First-principles data

Q: What does EAM (force field) give for gamma′-Ni3Al (space group Pm-3m) (-0.8% biaxial strain in the (001) plane)?
A: The volume is 11.0 Å³ per atom.

Task: estimate the hybrid DFT (HSE06) result for Cs2K3TlF6 (space group C2/m).
Answer: theoretical band gap 5.37 eV

Task: estimate the DFT (r2SCAN) result for CaRu2Ge2 (space group I4/mmm).
Answer: density 7.12 g/cm³, energy above competing phases -78 meV/atom, cohesive energy 5.04 eV/atom and states at Fermi level 0.38 per eV per atom

When unstrained Cu2GeS3 (Cc) is measured, the band gap is 1.59 eV (exciton photoluminescence).
Task: estimate the hybrid DFT (HSE06) result for monoclinic copper germanium sulfide (space group Cc) (-3% (100) biaxial strain).
Answer: theoretical band gap 1.62 eV

Task: estimate the DFT (r2SCAN) result for Ti2Cu3Ag3 (space group P21/m) (2 + 2 superlattice).
Answer: volume 14.9 Å³ per atom

Q: What does DFT (r2SCAN) give for Ba2Ir3Al9 (space group Cmcm)?
A: The mean Bader basin volume (Ba) is 23.6 Å³, the mean Bader basin volume (Ir) is 38.0 Å³ and the mean Bader basin volume (Al) is 11.0 Å³.

Task: estimate the r2SCAN shifted to the HSE06 gap result for TbDyO2Se (space group P3m1) (remark: 4f levels left out).
Answer: onset of direct absorption at 1 per μm 4.12 eV, theoretical onset above band gap 1.00 eV, onset of direct absorption at 10 per μm 4.82 eV, direct absorption at 589 nm 0.00 per μm and efficiency of an ideal solar cell 0.5 μm thick by direct absorption 0.1 %

Q: What does r2SCAN+rVV10 with HSE06 band edges give for Au(001) on MgTiO3(10−14) (ilmenite structure)?
A: The electron barrier is 1.70 eV.

Task: estimate the r2SCAN+U+rVV10 result for CuMnI4 (space group I-4).
Answer: nearest neighbours (Cu–I) 2.57 Å and nearest neighbours (Mn–I) 2.70 Å

Q: What does revTPSS give for a two-dimensional (2D) nanosheet of tungsten ditelluride?
A: The electron affinity is 3.81 eV.

Task: estimate the DFT (r2SCAN) result for Nb4GaC2S (space group P-6m2).
Answer: unscreened plasma energy of free electrons 4.50 eV, least unscreened plasma energy over polarisations 1.83 eV, lowest plasmon 21.56 eV, plasmonic quality −ε1/ε2 at 633 nm 0.09, sunlight absorbed by an opaque piece 40 % and daylight through a 10 nm film 28 %

Q: What does r2SCAN+rVV10 with HSE06 band edges give for the Ti3Al(10-10)/CrN(100) contact (remark: this method failed a lab check: a barrier's change between two metals on one substrate)?
A: The electron barrier is 0.48 eV and the hole barrier is 1.14 eV.

Q: What does SCAN give for C40 vanadium disilicide?
A: The density of states within about 0.2 eV of the Fermi level is 0.550 states/eV per atom.

Task: estimate the r2SCAN+rVV10 result for HfRu(110) on top of BaSrTi2O6(100) [perovskite (110)].
Answer: shortest distance across 1.98 Å and interface dipole 0.652 eV

Task: estimate the RPA@PBEsol result for Au3Si (space group Pm-3m) (remark: doubtful: it includes the strain energy of another functional's geometry).
Answer: formation energy 0.22 eV per atom

Task: estimate the DFT (r2SCAN) result for ZrTiNbN3 (space group Imm2).
Answer: volume 10.8 Å³ per atom